{"formula": "Y2SnTe4", "sg": "P-1", "case": "P-1 order", "xc": "PET-OMAD-S (machine-learned potential)", "volume [Å³ per atom]": 33}
{"formula": "MgPd3Sb", "sg": "P2/m", "xc": "r²SCAN", "volume [Å³ per atom]": 18}
{"formula": "Ca3Be2As2S2", "sg": "R-3m", "xc": "r2SCAN+rVV10", "volume [Å³ per atom]": 20}
{"formula": "CaCoIrAs2", "sg": "I-4m2", "xc": "r²SCAN", "volume [Å³ per atom]": 18}
{"formula": "BiSb2Se5", "sg": "P2_1/m", "xc": "r2SCAN+rVV10", "volume [Å³ per atom]": 28}
{"formula": "CdZn2S3", "sg": "P31m", "xc": "LDA", "volume [Å³ per atom]": 20}
{"formula": "Y3Pd2In3", "sg": "P-62m", "case": "-2.4% biaxial strain in the (0001) plane", "xc": "HSE06", "volume [Å³ per atom]": 23}
{"formula": "NbTaAl2", "sg": "Cmmm", "xc": "r²SCAN", "volume [Å³ per atom]": 17}
{"formula": "AlYO3", "sg": "P2_1/m", "xc": "r2SCAN+D3(BJ)", "volume [Å³ per atom]": 13, "experiment": "AlYO3 (P63/mmc): volume = 12.34 Å³/atom (diffraction)"}
{"formula": "Co2Cu5Ni", "sg": "P2/m", "xc": "r²SCAN", "volume [Å³ per atom]": 11}
{"formula": "AuBiS2", "sg": "R-3m", "xc": "LDA", "volume [Å³ per atom]": 27}
{"formula": "MgZnTeSe", "sg": "R3m", "xc": "HSE06", "volume [Å³ per atom]": 28}